Simulation summary

r2SCAN+rVV10 predicts that monoclinic Br6 In1 Sb1 (C2) has a calculated energy gap of 2.40 eV. TASK predicts that rhombohedral ordered In0.6Al0.4P0.2As0.8 (R3m) has a calculated energy gap of 1.62 eV. DFT-HSE06 gives antiperovskite Sr3GeO (Pnma) (under 6 GPa pressure) a calculated energy gap of 0.65 eV. DFT-HSE06 predicts that monoclinic Li2 Mn1 O8 P2 V1 (P21/m) has a calculated energy gap of 3.80 eV. DFT-HSE06 predicts that triclinic C14H17N3O2 (P-1) has a calculated energy gap of 3.58 eV. DFT-r2SCAN gives monoclinic La1 O6 Ru1 Sr2 (C2/m) a calculated energy gap of 1.24 eV. DFT-HSE06 predicts that orthorhombic Ba2 Fe1 S3 (Pnma) has a calculated energy gap of 2.46 eV. DD-r2SCANH predicts that rhombohedral Ag3 As2 Fr1 Rb2 (R-3m) (with the lattice vectors of FrRb2Ag3P2) has a calculated energy gap of 2.12 eV. DFT-r2SCAN predicts that trigonal C4 Hf2 Nb1 Si1 (P3m1) has a calculated energy gap of 0.00 eV. DFT-HSE06 predicts that Y16C7NS8 (P-1) has a calculated energy gap of 0.00 eV. DFT-HSE06 gives rhombohedral Nb1 S2 (R-3m) a calculated energy gap of 0.00 eV. When Nb1 S2 (phase not stated) is measured, the band gap is 0 eV (a metal, no gap). r2SCAN+rVV10 predicts that monoclinic Ag2 Cd1 Se2 Si1 Te2 (C2) has a calculated energy gap of 0.81 eV. DFT-HSE06 gives tetragonal Cu1 P1 S3 (P42/mnm) (under 4 GPa pressure) a calculated energy gap of 2.17 eV. In experiments on Cu1 P1 S3 (P42/mnm) at ambient pressure, the band gap is 2.2 eV (298 K, UV-vis diffuse reflectance). DFT-HSE06 predicts that orthorhombic Ba3 O7 Sr4 (Immm) (-1.2% [001] uniaxial strain) has a calculated energy gap of 3.88 eV. HISS gives a (110) slab of tetragonal In1 Mn1 Ti2 (P4/mmm) (t_film = 8.5 Å) a calculated energy gap of 0.00 eV. DFT-HSE06 gives InAl4As4Sb (I-4m2) a calculated energy gap of 1.62 eV. SOGGA gives a (10-10) slab of trigonal Pb5 S4 Se2 Sn1 (P-3m1) (t_film = 3.6 Å) a calculated energy gap of 0.40 eV. DFT-r2SCAN gives orthorhombic La2 Ni2 Si1 (Immm) a calculated energy gap of 0.00 eV. DFT-r2SCAN predicts that tetragonal Ce1 O1 Pb1 S2 (P4/nmm) has a calculated energy gap of 0.00 eV. DFT-PBEsol gives cubic Br6 K2 Ta1 (Fm-3m) (+2.4% axial strain along [110] at fixed cross-section) a calculated energy gap of 0.00 eV. vdW-DF3-opt2 predicts that monoclinic ordered Al0.25In0.125Ga0.625As0.875Sb0.125 (Pm) (remark: doubtful: the gap is so narrow that the bands may be crossed or inverted) has a calculated energy gap of 0.04 eV. DFT-HSE06 gives TmAgMo2O8 (P4/nnc) (remark: 4f levels left out) a calculated energy gap of 4.28 eV. DFT-r2SCAN predicts that Zn4P6ON12 (I-43m) has a calculated energy gap of 3.52 eV. DFT-HSE06 gives cubic O4 Pd3 Tl1 (Fm-3m) a calculated energy gap of 2.64 eV. DFT-HSE06 gives Rb4OIBr (Cmcm) a calculated energy gap of 1.87 eV. DFT-HSE06 gives monoclinic Ac1 As1 S1 (P21/m) a calculated energy gap of 0.90 eV. revM11 predicts that orthorhombic Hg2 Pb1 S1 Te2 (Imm2) has a calculated energy gap of 5.08 eV. DFT-HSE06 predicts that Zn2MnPd2O8 (C2/m) has a calculated energy gap of 2.62 eV. DFT-PBEsol gives cubic Ru3 Ta1 (Pm-3m) a calculated energy gap of 0.00 eV. HSEsol predicts that monoclinic Cd32 S8 Se23 Sn1 (Cm) (spin-restricted) has a calculated energy gap of 0.72 eV. TASK predicts that rhombohedral O3 Pb1 Ti1 (R3c) has a calculated energy gap of 2.98 eV. TASK predicts that t-Te (at the r2SCAN+rVV10 geometry) has a calculated energy gap of 0.53 eV. In the lab, it shows a band gap of 0.33 eV (hexagonal).